Computed values

VW (Pm-3m) by PET-OMAD-S (machine-learned potential) → αV/3 (300 K) 6.255 10⁻⁶/K, Grüneisen γ(300 K) 1.642, heat capacity at constant pressure (300 K) 46.36 J/(mol K), third-law entropy at 298.15 K 58.96 J/(mol K)
body-centered cubic rubidium (Rb) by DFT (PBEsol) (remark: doubtful) → αV/3 (300 K) 69.47 10⁻⁶/K, Grüneisen γ(300 K) 1.249, heat capacity at constant pressure (300 K) 27.52 J/(mol K), third-law entropy at 298.15 K 74.66 J/(mol K); vs experiment: linear thermal expansion coefficient = 90 10⁻⁶/K (295 K), Grüneisen parameter = 1.48 (bcc), heat capacity = 30.4 J/(mol K), standard entropy = 76.78 J/(mol K) (298.15 K)
HgMnF6 (R-3, rhombohedral) by harmonic phonons (r²SCAN+U, with PBE+U's Born charges) → r2SCAN+U vibrational entropy S_vib at 298 K 217.6 J/(mol K), lowest vibrational frequency among modes that double the unit cell (r2SCAN with Hubbard U, negative for an unstable mode) 27 cm-1, first phononic bandgap edge ratio f_upper/f_lower from r2SCAN+U (1 when there is no gap) 1.15, highest Γ-point phonon frequency without LO-TO splitting (r2SCAN+U) 606 cm-1, frequency of the most unstable phonon mode from r²SCAN+U (negative, or 0 if all modes are stable) 0 cm-1, lowest q = 0 optical phonon wavenumber at the r2SCAN+U level (negative for an unstable mode) 105 cm-1
MgRuRhSb (P4/nmm, tetragonal), element: Sb by PBEsol, harmonic, at constant volume → PBEsol harmonic phonon heat capacity CV at 298 K 92.4 J/(mol K)